Experimental results

compound	unit cell volume (measured) [Å³]
Cs3Fe2F9 (Cs3Fe2F9 type, P63/mmc, Z = 2)	516.7
Al3Sc (L12 ordered cubic, Pm-3m, 4 atoms per cell, 300 K)	69.07
VAgO3 (C2/c, 40 atoms per cell, diffraction)	563.3
BHBrN (Pnma, 48 atoms per cell, 123 K, diffraction)	794.9
CeInS2O (P4/nmm, 10 atoms per cell, 150 K, diffraction)	200.7
RhGe (P213, 8 atoms per cell)	114.9
MgF2 (P42/mnm, Z = 2)	65.2
LiMnO4(H2O)3 (P63mc, Z = 2)	285.5
NaH5C3SN2O4 (P21/c, 64 atoms per cell, 298 K, diffraction)	673.5
Li2O (Fm-3m, Z = 4, room temperature or extrapolated to static limit)	95.44
Rb (bcc, Im-3m, 2 atoms per cell)	173.7
KIn2Au4 (I4/mcm, 28 atoms per cell, 293 K, diffraction)	628.7
Bi2Cs (C15 Cu2Mg type, Fd-3m, 24 atoms per cell)	929.7
KCaP3O9 (P-6c2, 28 atoms per cell, 293 K, diffraction)	416.6
Be2SiO4 (phenakite, R-3, hexagonal axes, Z = 18)	1116
LiHgPO4 (P-421m, 14 atoms per cell, 293 K, diffraction)	170
Eu4Sb2O (I4/mmm, Z = 2)	414.3
DyClO (P4/nmm, 6 atoms per cell, neutron powder diffraction at 40 or 80 K)	100.8
VCu13Ge3S16 (P-43n, 66 atoms per cell, 293 K, diffraction)	1186
NiS (millerite, R3m, hexagonal axes, 18 atoms per cell, 298 K, X-ray powder diffraction)	252.4
C8H24Cl4N2Pb (Cmc21, 156 atoms per cell, 293 K, diffraction)	1751
La2O3 (C-type (cubic Mn2O3 type), Ia-3, Z = 16)	1482
SbH3OF6 (I213, 88 atoms per cell, diffraction)	1036
NaLiMoH4O6 (Pbca, Z = 8, diffraction)	1132
Sr2Ta2O7 (Cmcm, Z = 4)	609.7
Co3S4 (Fd-3m, 56 atoms per cell, powder)	834.8
HgTe (sphalerite, F-43m, 8 atoms per cell, 298 K)	265.7
MgFe2O4 (spinel, Fd-3m, 56 atoms per cell)	586.4
Sc2Ni2Sn (P4/mbm, Z = 2, diffraction)	170
BaZn2As2 (Pnma, 20 atoms per cell, diffraction)	463.7
CoC5N2H5S2 (P21/c, Z = 4, 150 K, diffraction)	723.3
HgAl2S4 (I-4, Z = 2)	306.3